{"formula": "K2NiVS4", "sg": "Fddd, #70", "xc": "DFT-r2SCAN", "Curie Weiss temperature [K]": -0.67}
{"formula": "NiCl3 (nickel trichloride)", "sg": "P312, #149", "xc": "r2SCAN+U+rVV10", "Curie Weiss temperature [K]": -8.7}
{"formula": "NaSr2CrF8", "sg": "P2_1/c, #14", "xc": "r2SCAN+U", "Curie Weiss temperature [K]": 0.35}
{"formula": "Ba2ZnCoO2Te2", "sg": "P3m1", "xc": "DFT-r2SCAN", "Curie Weiss temperature [K]": -172}
{"formula": "GdSF", "sg": "P4/nmm", "xc": "DFT-r2SCAN", "Curie Weiss temperature [K]": 1.8}
{"formula": "RhPt2Ag", "sg": "R-3m, #166", "xc": "DFT-r2SCAN", "Curie Weiss temperature [K]": 430}
{"formula": "CaCoTeO6", "sg": "C2, #5", "xc": "r2SCAN+U", "Curie Weiss temperature [K]": 5.9}
{"formula": "Ba2YWO6", "sg": "C2/m, #12", "xc": "r2SCAN+U", "Curie Weiss temperature [K]": -94}
{"formula": "KNaMnBr4", "sg": "P2_1/m, #11", "xc": "r2SCAN+U+rVV10", "Curie Weiss temperature [K]": -5.4}
{"formula": "BiCrO3", "sg": "P21/c", "xc": "DFT-r2SCAN", "Curie Weiss temperature [K]": -164, "fastest magnon speed [km/s]": 12, "slowest magnon speed [km/s]": 2.7, "expt.": "BiCrO3 (C2/c): Curie-Weiss temperature -351 K (fit 250-400 K, Curie-Weiss fit)"}
{"formula": "LiMoO2", "sg": "C2/m", "xc": "DFT-r2SCAN", "Curie Weiss temperature [K]": -2170}
{"formula": "clinopyroxene LiCrGe2O6", "sg": "P2_1/c, #14", "xc": "r2SCAN+U", "Curie Weiss temperature [K]": 12, "expt.": "Curie-Weiss temperature -6.5 K"}
{"formula": "Ag3MgF7", "sg": "C2/m, #12", "xc": "DFT-r2SCAN", "Curie Weiss temperature [K]": -55}
{"formula": "CoGa2Cl8", "sg": "C2/c, #15", "xc": "r2SCAN+U+rVV10", "Curie Weiss temperature [K]": -1.6}
{"formula": "K2MnHf2Te6", "sg": "C2/m, #12", "xc": "r2SCAN+rVV10", "Curie Weiss temperature [K]": -21}
{"formula": "Ba3CoSb2O9", "sg": "P-3m1, #164", "xc": "r2SCAN+U", "Curie Weiss temperature [K]": -63}